Calculated properties

[HSE06] GdScO3 (Pnma): calculated band gap = 6.19 eV
[HSE06] Fe₂PtPd (P4/mmm, no. 123), biaxially strained by +0.8% in the (001) plane: calculated band gap = 0.00 eV
[HSE06] Pb₅(PO₄)₃Cl (P6₃/m, no. 176): calculated band gap = 4.58 eV
[HSE06] Na₂ScPaTe₄ (P2/m, no. 10): calculated band gap = 0.00 eV
[HSE06] CuMg₂GaS₄ (Pmn2₁, no. 31): calculated band gap = 3.04 eV
[HSE06] ordered Na₀.₈Li₀.₂H (Immm, no. 71): calculated band gap = 4.85 eV
[BLYP] CuVN2 (R-3m): calculated band gap = 0.00 eV
[HSE06] NaSrHgBi (P4/nmm, no. 129): calculated band gap = 0.71 eV
[PBEsol+SOC] VZn₂ (P6/mmm, no. 191) (remark: not the ground state; doubtful): calculated band gap = 0.00 eV
[HSE06] Na₃PS₄ (Pmn2₁, no. 31): calculated band gap = 4.03 eV; vs measured: Na3PS4 (P-421c): band gap = 4.05 eV (powder, UV-vis diffuse reflectance)
[HSE06] Rb₃DyTa₂O₈ (P-3m1, no. 164) (remark: 4f levels left out): calculated band gap = 5.88 eV
[HSE06] PuRuAsH₂ (Cmcm, no. 63): calculated band gap = 0.00 eV
[HSE06] ordered RbCl₀.₂₅Br₀.₇₅ (Pm-3m, no. 221), [110] axis strained uniaxially by -1.2%: calculated band gap = 5.52 eV
[HSE06] SrLuSi4N7 (P63mc): calculated band gap = 4.32 eV
[HSE06] BaTb₂NiO₅ (Immm, no. 71) (remark: 4f levels left out): calculated band gap = 3.61 eV
[HSE06] Ag₂BeGeO₄ (Pc, no. 7): calculated band gap = 2.33 eV